compound, symmetry, system, method, remark, result, experiment
V2CS2, P-3m1, -, r2SCAN+rVV10, -, interlayer sliding barrier 2.58 meV/Å^2, -
Sc2Re3Os, P63/mmc, -, r2SCAN, -, DOS(E_F)/(mean DOS on the fuller side) 1.20; average density of states on the fuller side 0.75 per eV per atom, -
InBSbAs, R3m, -, PBEsol, doubtful, Fermi-surface average of v_F 11.14 10⁵ m/s, -
Ti2Nb3S2, I4/mmm, -, r2SCAN, -, volume 17.2 Å³ per atom, -
RbCaSb, P4/nmm, -, PBEsol, -, "min. optical phonon freq. at Γ (imag. as negative) 46.30 cm⁻¹; mean κ_lat (T = 300 K) 1.270 W/(m·K); κ_L (⊥ c, 300 K) 1.482 W/(m·K); phonon thermal conductivity along the c-axis at room temperature 0.844 W/(m·K); κ_l,avg (300 K, no isotope scattering) 1.286 W/(m·K)", -
NiAs-type manganese selenide, P63/mmc, -, PBE, -, maximum local moment m_max 4.04 μ_B; magnetic polarization J 0.00 T; energy change from FM to the most stable non-FM ordering -233 meV per magnetic atom, -
AcBiO2Se, I4mm, -, HSE06, -, computed E_gap 1.89 eV, -
Hf2Pd, I4/mmm, -, r2SCAN, without LO-TO splitting, ω_max(Γ) 174 cm⁻¹, -
hcp rhenium, P63/mmc, -, PBE, -, volume 14.8 Å³ per atom, volume 14.71 Å³/atom (diffraction)
Rh, Fm-3m, -, SCAN, -, volume 13.6 Å³ per atom, volume 13.75 Å³/atom (diffraction)
RbLiTlAsO4, Cmc21, -, r2SCAN+rVV10, -, crystallographic density D_x 5.55 g/cm3; E_coh per atom 4.13 eV/atom, -
Ba2FeWO6, P-6m2, -, HSE06, -, HSE06 band gap 1.15 eV, -
silver metaphosphate (AgPO3), P21/c, -, r2SCAN+rVV10, -, ΔH_f -1.73 eV/atom, -
Ta3HfC4, Pm-3m, at the lattice parameters of Ta3TiC4, PBEsol, -, electron-phonon coupling constant λ 0.592; electronic mean free path ℓ at room temperature 6.738 nm, -
Ti4Al2CN, P-3m1, -, PBEsol, -, ΔH_f -1.03 eV/atom, -
CsCl-type RuGa, -, at a pressure of 4.5 GPa, r2SCAN, -, electron-phonon coupling constant λ 0.419; electronic mean free path ℓ at room temperature 6.591 nm, -
Rh3Sn4, I41/a, -, r2SCAN, -, net spin moment 0.00 Bohr magnetons per atom, -
A15 Nb3Ir, -, -, r2SCAN, -, crystallographic density D_x 11.47 g/cm3; ⟨d_NN⟩ 2.649 angstrom; a-axis lattice constant 5.147 angstrom; average distance from the Ir site to its 12 nearest neighbors 2.877 angstrom, "density 11.52 g/cm³, a = 5.135 Å (A15)"
TlVF6, P42/mcm, -, HSE06, -, computed smallest valence-to-conduction band separation at the same k-point 2.91 eV, -
H3SI, R3m, -, r2SCAN+D4, -, computed E_gap 4.13 eV, -
B1 lithium chloride, -, at a pressure of 2 GPa, PBE, -, hole effective mass (harmonic mean over directions) 1.139 m_0, -
B1 barium oxide, -, -, r2SCAN+rVV10, -, crystallographic density D_x 6.06 g/cm3; E_coh per atom 5.37 eV/atom, "density 5.992 g/cm³, cohesive energy 5.15 eV per atom (from formation heats)"
VZr2CN2, P3m1, at the lattice parameters of HfZr2CN2, PBE, -, D(E) averaged from about 0.2 eV below to about 0.2 eV above E_F 0.495 states/eV per atom, -
SrCaZr2O6, P21/m, -, "r2SCAN, of the electrons alone, at long wavelengths", -, index of refraction 2.064; birefringence Δn 0.020, -
rock-salt BaTe, Fm-3m, -0.75% uniaxial strain along [001], r2SCAN, -, computed E_gap 1.93 eV, -
Ag3Mo, Fm-3m, -, PBEsol, not the ground state, D(E) averaged from about 0.2 eV below to about 0.2 eV above E_F 1.142 states/eV per atom; Fermi-surface average of v_F 1.728 10⁵ m/s; spin polarization near the Fermi level 52.87 %; max. atomic spin moment m_s 0.510 μ_B, -
rubidium arsenide (Rb3As), P63/mmc, -, PET-OMAD-S (machine-learned potential), -, min. optical phonon freq. at Γ (imag. as negative) 33.13 cm⁻¹, -
K3AgBr4, Pm-3m, -, PET-OMAD-S (machine-learned potential), -, ΔH_f -1.40 eV/atom, -
Mo3Ge4Si2, P4/nmm, -, r2SCAN, -, volume 15.3 Å³ per atom, -
L12 ScAl3, Pm-3m, +1.6% biaxial strain in the (111) plane, PBE, -, "D(E) averaged from about 0.2 eV below to about 0.2 eV above E_F 0.349 states/eV per atom; Fermi-surface average of v_F 6.775 10⁵ m/s; ΔE vs. the undeformed cell 5.045 meV atom⁻¹; average in-plane normal stress (+ tensile, − compressive) 2.862 GPa", -
Y3Tl4Ge, I4/mcm, -, r2SCAN, -, net spin moment 0.00 Bohr magnetons per atom, -
half-Heusler hafnium nickel tin, F-43m, -, PET-OMAD-S (machine-learned potential), -, incompressibility 123 GPa, -